DFT results

tungsten (W) (#229), (111) in-plane biaxial strain of +2% by r2SCAN meta-GGA -> mean atomic volume 16.3 Å3/atom [lab value: unstrained W (Im-3m): volume 15.85 Å³/atom (diffraction)]
MgCuO2 (#160) by MACE-MPA-0 (machine-learned potential) -> mean atomic volume 12.0 Å3/atom
Ta4FeSi (P4/mcc) by r2SCAN meta-GGA -> mean atomic volume 16.0 Å3/atom
CdZnOF2 (#160) by rev-vdW-DF2 -> mean atomic volume 14.0 Å3/atom
K2MgGeCl6 (#225) by r2SCAN+rVV10 -> mean atomic volume 26.1 Å3/atom
CuCdBS3 (#1) by HSEsol -> mean atomic volume 16.8 Å3/atom
Cs2PbBi2Te5 (#166) by r2SCAN+rVV10 -> mean atomic volume 39.3 Å3/atom
BaIn2Te4 (#66) by DFT (PBE) -> mean atomic volume 39.5 Å3/atom
ordered MgTe0.5Se0.5 (#155) by HSE06+D3 -> mean atomic volume 35.5 Å3/atom
Cs2IrBr6 (#225) by r2SCAN meta-GGA -> mean atomic volume 34.4 Å3/atom
WMoGeSi (#25) by r2SCAN meta-GGA -> mean atomic volume 15.3 Å3/atom
RaBiO2Br (#63) by r2SCAN+rVV10 -> mean atomic volume 24.0 Å3/atom
AlB2P2As (I-4m2) by PET-OMAD-S (machine-learned potential) -> mean atomic volume 14.9 Å3/atom
ZnAs2N4 (#227) by r2SCAN meta-GGA -> mean atomic volume 10.2 Å3/atom
molybdenum nitride trichloride (MoNCl3) (#102) by rev-vdW-DF2 -> mean atomic volume 22.8 Å3/atom [lab value: MoNCl3 (P-1): volume 24.49 Å³/atom (diffraction)]
Cu2In2SiS6 (#9) by HSE06 hybrid DFT -> mean atomic volume 21.2 Å3/atom